First-principles data

Formula; Symmetry; System; Functional; Remark; Formation energy from the elements [eV atom⁻¹]; measured
RbZn(SO4)Cl; P21/c, #14; -; r²SCAN; -; -1.78; -
HgPaCl2; R-3m, #166; -; r²SCAN+rVV10; -; -1.36; -
rock-salt magnesium oxide; -; -; vdW-DF3-opt2; -; -2.93; formation enthalpy -143.84 kcal/mol (periclase)
Y4BSe3; Cmmm, #65; -; r²SCAN; -; -1.70; -
Mg2(PO4)(OH) (magnesium hydroxyphosphate); Pnma, #62; -; r²SCAN; -; -2.59; -
PaHTe; P-6m2; -; r²SCAN; -; -0.84; -
IrCoNi2Al4; I4mm, #107; -; PET-OMat-S (machine-learned potential); -; -0.69; -
Yb7Co4InGe12; P4/m, #83; -; r²SCAN; -; -0.57; -
YSc2O4; Cmcm, #63; -; r²SCAN; -; -3.64; -
Ti2PdSi2; P4/mbm, #127; -; LDA; doubtful: it includes the strain energy of another functional's geometry; -0.87; -
Rb2Zn2OSe2; C2/m, #12; -; r²SCAN+rVV10; doubtful: it includes the strain energy of another functional's geometry; -1.31; -
CdI2-type titanium ditelluride; -; -; rev-vdW-DF2; -; -0.71; formation enthalpy -50.9 kcal/mol
YAg3P; P4mm, #99; -; mBEEF; -; -0.43; -
SbB3N2P2; P3m1; -; GGA-PBEsol; -; -0.12; -
Cs3TlPb2(CO3)2AtF3; P-6m2; -; r²SCAN; -; -1.87; -
CuAlBr4 (copper(I) tetrabromoaluminate); I-4, #82; -; GGA-PBEsol; -; -0.97; -
MgAgZn2S4; Ama2, #40; -; r²SCAN+SOC; -; -0.84; -
InZr3N2; P63/mmc, #194; -; r²SCAN; -; -1.44; -
Ag3AuAl; Cm, #8; -; GGA-PBEsol; -; -0.13; -
PbO (lead(II) oxide); P63mc, #186; free-standing 2D crystal, 1-layer-thick film; rVV10; -; -1.10; -
Mg3GaN; Pm-3m, #221; -; r²SCAN; -; -0.48; -
TaCu2Al; P4mm; -; LDA; -; -0.14; -
stibnite-type bismuth sulfide; -; -; RPBE; it relaxed far from the starting structure; -0.32; formation enthalpy -143.1 kJ/mol (298 K, tabulated standard enthalpy of formation)
α-Na2MgPb; -; -; r²SCAN; -; -0.25; -